Simulation summary

formula; symmetry; measured; functional; remark; total magnetic moment per atom [μB per atom]
LaThBe2Si2; P-3m1, #164; -; r2SCAN meta-GGA; -; 0.00
Ca2VCl6; R-3; -; DFT (PBE); -; 0.33
Mn3AlC; Pm-3m, #221; saturation moment per atom = 0.726 μB (powder, 77 K, Faraday balance); r2SCAN meta-GGA; -; 0.00
Pb3S2I2; R-3m, #166; -; r2SCAN+rVV10; -; 0.00
C15 CaNi2; Fd-3m; -; DFT (PBEsol); -; 0.00
Ga3PSe3; Pc; -; r2SCAN meta-GGA; -; 0.00
Cd3(OH)6·2H2O; C2/m, #12; -; r2SCAN+D4; -; 0.00
Cs3LaF6; P-31c, #163; -; r2SCAN meta-GGA; -; 0.00
FePdO2; R-3m, #166; -; r2SCAN+U; -; 0.00
K4MgCdO4; I222; -; r2SCAN meta-GGA; -; 0.00
Cu3Mo2O9; P-1; -; r2SCAN meta-GGA; the magnetic order is undecided; 0.07
CsRh3PbS2; R-3m, #166; -; r2SCAN meta-GGA; -; 0.00
NbAs; I4_1md, #109; -; r2SCAN meta-GGA; -; 0.00
FeCo3H; Pm-3m, #221; -; r2SCAN meta-GGA; -; 1.53
NiAlO2; R-3m, #166; -; r2SCAN meta-GGA; -; 0.00
Cs2Pd3Bi3; P-6m2; -; DFT (PBEsol); -; 0.00
Ca5P3H; P63/mcm; -; r2SCAN meta-GGA; -; 0.00
TlNbO4; I41md; -; r2SCAN+rVV10; -; 0.00
La2BC2; I4/mmm, #139; -; DFT (PBE); -; 0.00
KAlTe2; C2/c, #15; -; HSE06 hybrid DFT; -; 0.00
TlCuTe; P2_13, #198; -; r2SCAN meta-GGA; -; 0.00
CsSc(CO3)2; R-3m, #166; -; r2SCAN meta-GGA; -; 0.00
ZnWN2; P6_3/mmc, #194; -; r2SCAN meta-GGA; -; 0.00
L10 NbIr; -; -; r2SCAN meta-GGA; -; 0.00
CeU2O7; Imm2; -; r2SCAN+U; -; 0.20
W3SbS4Br; P31m, #157; -; DFT (PBE); -; 0.00
CsAg2Sb2; I4/mmm, #139; -; r2SCAN+rVV10; -; 0.00
MnIr; Pnma; -; r2SCAN meta-GGA; -; 0.00
CdTe; Pm-3n, #223; -; DFT (PBE); -; 0.00
NaZrMnH6; P4/nmm; -; r2SCAN meta-GGA; -; 0.00
PbMgF6; R3, #146; -; r2SCAN+rVV10; -; 0.00
HoZnBiO; P4/nmm, #129; -; r2SCAN meta-GGA; 4f moments left out; 0.00